## GaAu₅Ca₆ (Immm)
r²SCAN results
density of states at the Fermi level: 0.57 per eV per atom

## InZr₃N (C2/m)
r²SCAN results
electric field gradient V_zz at In: -11.3 ×10²¹ V/m²
quadrupole asymmetry parameter for indium: 0.94
unsigned quadrupole coupling constant (QCC) of In: 211 MHz
position of the highest-frequency peak in the indium NQR spectrum: 32.6 MHz
electric field gradient V_zz at N: 0.25 ×10²¹ V/m²
quadrupole asymmetry parameter for nitrogen: 0.12

## Ga₂PdO₃ (P2₁)
r²SCAN results
remark: the magnetic order is undecided
magnetization M: 0.06 Bohr magnetons per atom

## CdI2-type SiS2 (P-3m1)
r2SCAN+rVV10 results
ΔE(VB1–VB2): 0.10 eV

## CaCrO₅P (C2/c)
r2SCAN+U results
nearest-neighbour P–O distance: 1.54 Å
nearest-neighbour Cr–O distance: 1.86 Å
nearest-neighbour Ca–O distance: 2.15 Å

## CrGaCoO₄ (P4₁22)
r2SCAN+U results
energy above the ground-state hull: 2 meV per atom
mass per unit volume: 5.56 g/cm3

## Hf6RhSn2 (P-62m), neutral Sn-on-Hf antisite (13-fold site), 27-atom cell
r²SCAN results
average outward displacement of the defect's nearest neighbors: 0.015 Å
max. displacement of host atoms: 0.097 Å

## cubic Laves phase Pt₂La
PBE results
cell volume per atom: 20.2 Å3/atom
measured: volume 19.58 Å³/atom (diffraction)

## Ga₂Fe₃Si₃ (P-1)
HSE06 results
computed min. direct gap: 0.52 eV

## trigonal SnSe₂ (0001) on a cubic ZnSe (111)A substrate
r2SCAN+rVV10 with HSE06 band edges results
valence band offset (SnSe₂ relative to ZnSe): -0.886 eV
conduction band offset (SnSe₂ relative to ZnSe): -1.96 eV

## AlMg₆Ba₂ (C2/m)
r²SCAN results
ρ × λ (worst axis): 24.2 ×10⁻¹⁶ Ω m²

## Rh2Te3 (R-3c)
r²SCAN results
imaginary dielectric function ε_2 (interband only) at 0.5 eV: 26
imaginary dielectric function ε_2 (interband only) at 0.75 eV: 39
imaginary dielectric function ε_2 (interband only) at 1 eV: 28
imaginary dielectric function ε_2 (interband only) at 1.25 eV: 23
imaginary dielectric function ε_2 (interband only) at 1.5 eV: 21
imaginary dielectric function ε_2 (interband only) at 2 eV: 20